Calculated properties

hexagonal Laves phase MgIr2; DFT (r2SCAN); mean atomic volume 16.2 Å3/atom; vs expt.: volume 16.17 Å³/atom (diffraction)